In the gas phase, copper has an ionization energy of 745 kJ/mol as a free atom. The ionization energy of the zinc atom is 906 kJ/mol.